Simulation summary

Cs2SrCdSb2 [Pmc21]; r²SCAN+rVV10; electron effective mass along a: 0.15 m₀; effective electron mass in the c direction: 0.46 m₀; electron effective mass along b: 0.67 m₀
gallium triiodide [P2₁/c]; r²SCAN+rVV10; Ga root mean square displacement (1D RMSD) at 0 K: 0.051 Å; I root mean square displacement (1D RMSD) at 0 K: 0.052 Å
barium metavanadate [C222], vacancy on the oxygen sublattice (v_O), at fractional coordinates (0.17, 0.0, 0.7), position 8l; r²SCAN with HSE06 band edges (remark: further charges may be stable); number of unpaired spins in charge state +2: 0.00; number of unpaired spins in charge state +1: 1
α-manganese(II) sulfate; PBE0; local spin moment on Mn: 4.24 μB [expt.: ordered moment = 4.8 μB (for Mn, 4.2 K, neutron powder diffraction)]
CaMgRhIn3 [Pmma]; DFT-r2SCAN; ΔHf: -0.5 eV atom⁻¹
stannite copper cadmium germanium sulfide; DFT-r2SCAN; volume per atom: 20 Å³ per atom [expt.: Cu2CdGeS4 (Pmn21): volume = 19.85 Å³/atom (diffraction)]
VRhGa₂ [P-3m1]; DFT-r2SCAN; ρ_calc: 8.14 g/cc; decomposition energy (negative if stable): 68 meV/atom; atomization energy per atom: 4.40 eV atom⁻¹; electronic density of states at the Fermi level N(EF): 0.51 per eV per atom
Co₄Pd [R-3m], (10-11) surface plane, 6.6 Å thick; optB88-vdW (remark: doubtful: it includes the strain energy of another functional's geometry); surface energy: 2.5 J/m2
monoclinic CaGe₂O₅; DFT-r2SCAN; wavenumber of the most intense infrared band: 313 cm^-1; integrated intensity of the strongest infrared absorption band: 795 km/mol; total IR intensity: 5630 km/mol; highest polar LO phonon frequency: 852 cm^-1
Y₄Te₇ [P-42m]; r²SCAN+rVV10; 4d orbital population per Y atom (occupied states): 2.0; 5s orbital population per Te atom (occupied states): 1.7; occupied Te 5s band center relative to the Fermi level: -11.83 eV; 5p orbital population per Te atom (occupied states): 4.5; occupied Te 5p band center relative to the Fermi level: -3.48 eV
antifluorite lithium oxide, (110) surface plane, outermost layer Li₂O, subsurface Li₂O; DFT-r2SCAN; empty surface state depth below EC: 1.71 eV; direction-averaged surface stress (tensile positive): 0.5 N/m
MgPtTeO6 [P42nm], at 300 K; DFT-r2SCAN; κ_lat: 28 W m-1 K-1; isotopically pure lattice thermal conductivity: 28 W m-1 K-1; lattice thermal conductivity κL for 100 nm grains: 13 W m-1 K-1; thermal diffusivity α (lattice only): 10 mm²/s; volumetric heat capacity at constant volume: 2.70 MJ/(m³ K); anharmonic phonon line width in % of frequency (heat-capacity-weighted average): 0.68
Na6AuF12 [P-1]; DFT-r2SCAN; total spin moment M_spin with spin–orbit coupling (SOC): 1.00 μB per formula unit
Ba₂AuZnSn₂ [P-6m2]; DFT-r2SCAN; D(EF): 0.53 per eV per atom
ordered Mg₀.₄Hg₀.₆Se₀.₂S₀.₂Te₀.₆ [C222₁]; DFT-PBEsol; harmonic average of the effective mass of holes over crystal directions: 0.228 m₀
Li₂Mn₂OF₆ [P-1]; r²SCAN+U; minimum manganese–fluorine bond distance d_min: 1.85 Å; minimum manganese–oxygen bond distance d_min: 1.89 Å; minimum lithium–fluorine bond distance d_min: 1.90 Å